Calculated properties

* Ni3GeS [Pmc21]: r2SCAN computed band gap E$_{g}$ 0.00 eV
* Au$_{2}$BaGeS$_{2}$Se$_{2}$ [P2$_{1}$2$_{1}$2, No. 18]: PBEsol computed band gap E$_{g}$ 0.47 eV
* AgBiF$_{6}$Rb$_{2}$ [Fm-3m, No. 225]: LDA computed band gap E$_{g}$ 2.30 eV
* KTO (KTaO$_{3}$) [Pnma, No. 62], at 3 GPa: HSE06 computed band gap E$_{g}$ 3.43 eV [experiment: KTaO3 (perovskite, Pm-3m) at ambient pressure: band gap 3.5 eV (approximate)]
* Lu$_{2}$NbO$_{8}$Ta [I-4, No. 82]: DD-RSH-CAM computed band gap E$_{g}$ 6.72 eV
* BaSrLaRuO6 [R3], +1.5% uniaxial strain along [11-20]: rev-vdW-DF2 (remark: not the ground state) computed band gap E$_{g}$ 0.18 eV
* AgZnMn4Se8 [F-43m]: HSE06 computed band gap E$_{g}$ 0.00 eV
* Mo$_{3}$S$_{4}$Se$_{2}$ [Cm, No. 8], at 2 GPa: HSE06+D3 computed band gap E$_{g}$ 1.28 eV
* FeAl4O7 [Cmcm]: HSE06 computed band gap E$_{g}$ 3.14 eV
* Al$_{3}$O$_{2}$SY$_{9}$ [P-3m1, No. 164]: HISS computed band gap E$_{g}$ 0.00 eV
* BeKSb [P-6m2, No. 187]: vdW-DF2 computed band gap E$_{g}$ 0.89 eV
* MnSn3 [P-1]: r2SCAN computed band gap E$_{g}$ 0.00 eV
* Rb4NaCe3Te8 [R-3m]: r2SCAN+rVV10 computed band gap E$_{g}$ 0.00 eV
* AgCsF$_{3}$ [I4/mmm, No. 139]: HSE06 computed band gap E$_{g}$ 1.31 eV
* BiSbC3H6Te2Cl2 [Pm]: HSE06 computed band gap E$_{g}$ 1.53 eV
* CePu2S3 [P-3m1]: r2SCAN computed band gap E$_{g}$ 0.00 eV
* N$_{3}$WY [Pm, No. 6]: rev-vdW-DF2 computed band gap E$_{g}$ 0.88 eV
* Cs2Li3At5 [C2/m], +1.2% biaxial strain in the (100) plane: HISS+SOC computed band gap E$_{g}$ 3.10 eV
* α-cesium perrhenate [I4$_{1}$/amd, No. 141]: PBEsol computed band gap E$_{g}$ 4.38 eV
* C4H3N3O [Pna21]: HSE06 computed band gap E$_{g}$ 4.42 eV
* Rb4VSe4 [P42/nmc]: r2SCAN+rVV10 computed band gap E$_{g}$ 0.42 eV
* magnesium cyanamide (MgCN$_{2}$) [I-42d, No. 122], (110)-oriented surface, 9.5 Å film: HSE06 (remark: doubtful: the cells may differ in a second way, such as a distortion that only some of them made, so their differences needn't come from the stated change) computed band gap E$_{g}$ 5.16 eV
* HfInSe$_{2}$ [R-3m, No. 166]: HSE06 computed band gap E$_{g}$ 0.00 eV
* C$_{2}$Cl$_{6}$Zn [P2$_{1}$/c, No. 14], at 2 GPa: M06-SX computed band gap E$_{g}$ 4.92 eV
* H$_{7}$IrMg$_{2}$ [R-3m, No. 166]: r2SCAN computed band gap E$_{g}$ 4.34 eV
* C$_{16}$H$_{24}$Mn$_{3}$N$_{22}$O$_{10}$ [P-1, No. 2]: HSE06 computed band gap E$_{g}$ 2.50 eV
* X2-scandium oxyorthosilicate: GW (G0W0 from r2SCAN) computed band gap E$_{g}$ 7.50 eV
* α-germanium selenide [Pnma, No. 62], on the r2SCAN+rVV10 structure: QSGW computed band gap E$_{g}$ 1.73 eV [experiment: band gap 1.0 eV (single crystal, optical absorption)]
* Ag$_{3}$As$_{2}$O$_{8}$ [P2$_{1}$/c, No. 14]: HSE06 computed band gap E$_{g}$ 1.79 eV
* AlLiO$_{6}$Si$_{2}$ [C222, No. 21]: evGW@r2SCAN computed band gap E$_{g}$ 9.08 eV
* LiN3 [R-3m]: HSE06 computed band gap E$_{g}$ 5.12 eV
* lanthanum copper oxysulfide (LaCuOS) [P4/nmm, No. 129], on the r2SCAN structure: PBE0 computed band gap E$_{g}$ 3.60 eV [experiment: band gap 3.1 eV (298 K)]